| Compound | Symmetry | Case | Method | Remark | Result | measured |
|---|---|---|---|---|---|---|
| Ni$_{12}$Al$_{11}$Si | P4/mmm, tetragonal | - | r2SCAN+DMFT at 600 K with a fixed double counting, paramagnetic | - | PM-state E$_{gap}$ (DMFT) 0.0 eV; mass enhancement m*/m from DFT+DMFT 1.15; coefficient of the T-linear electronic heat capacity per formula unit in DMFT 24.2 mJ/(mol K²); largest instantaneous local magnetic moment along one axis from DMFT 0.90 μ_B; max. long-lived local moment m$_z$ (DMFT, PM phase) 0.04 μ_B | - |
| B20 iron monogermanide | P2$_1$3, cubic | double counting: fixed, bands: pbesol, kelvin: 600 | PBEsol+DMFT at 600 K with a fixed double counting, paramagnetic | - | PM-state E$_{gap}$ (DMFT) 0.0 eV; max. long-lived local moment m$_z$ (DMFT, PM phase) 0.65 μ_B; largest instantaneous local magnetic moment along one axis from DMFT 1.79 μ_B | FeGe (P213): band gap = 0 eV (a metal, no gap) |
| TmNiAl2 | Cmcm | - | PBEsol+DMFT at 600 K with a fixed double counting, paramagnetic | 4f levels left out; 4f moments left out | PM-state E$_{gap}$ (DMFT) 0.0 eV; mass enhancement m*/m from DFT+DMFT 1.04; coefficient of the T-linear electronic heat capacity per formula unit in DMFT 4.1 mJ/(mol K²); largest instantaneous local magnetic moment along one axis from DMFT 0.98 μ_B; max. long-lived local moment m$_z$ (DMFT, PM phase) 0.01 μ_B | - |
| Fe$_6$Ga$_2$Al | C2/m, monoclinic | - | r2SCAN+DMFT at 600 K with a fixed double counting, paramagnetic | - | PM-state E$_{gap}$ (DMFT) 0.0 eV; largest instantaneous local magnetic moment along one axis from DMFT 2.24 μ_B; max. long-lived local moment m$_z$ (DMFT, PM phase) 1.57 μ_B | - |
| Mn4Sn | I4/m | double counting: fixed, bands: pbesol, kelvin: 600 | PBEsol+DMFT at 600 K with a fixed double counting, paramagnetic | - | PM-state E$_{gap}$ (DMFT) 0.0 eV; max. long-lived local moment m$_z$ (DMFT, PM phase) 3.46 μ_B; largest instantaneous local magnetic moment along one axis from DMFT 3.63 μ_B | - |